DFT results

According to DFT-HSE06, the (103) surface of Ba2Mn2OSe2F2 (I4/mmm) (ending in MnO over Se, from the bulk band edges) has a surface electron affinity (EA) of 1.82 eV. At the DFT-HSE06 level, the (110) surface of Dy2O3 (Ia-3) (ending in DyO2 over O, from the bulk band edges) (remark: 4f levels left out) shows a surface electron affinity (EA) of 0.50 eV. According to DFT-r2SCAN, a CaAl9ZrO18B(10-10) slab (P63/m) (terminated by 2 O, with O and 3 O beneath, from the bulk band edges) has a surface electron affinity (EA) of 2.66 eV. At the r2SCAN+D3(BJ) level, a rubidium silanide(010) slab (P21/m) (13.4 Å film) shows a surface electron affinity (EA) of 1.53 eV. According to DFT-r2SCAN, a Sr7ZrB6O18(10-11) slab (R-3) (BO-terminated, with O beneath, from the bulk band edges) has a surface electron affinity (EA) of 1.82 eV. According to DFT-HSE06, a VMgF6(011) slab (P-1) (F-terminated, with 2 F beneath, from the bulk band edges) has a surface electron affinity (EA) of 6.16 eV. At the DFT (LDA) level, a CdTl2GeS4(100) slab (I-42m) (7.7 Å film) shows a surface electron affinity (EA) of 5.01 eV. At the r2SCAN+D3(BJ)-ATM level, an isolated sheet of zirconium diselenide (R-3m) (4 layers) shows a surface electron affinity (EA) of 5.30 eV. Experimentally, ZrSe2 (P-3m1) has a surface electron affinity of 5.02 eV ((001) face, photoemission threshold minus known band gap).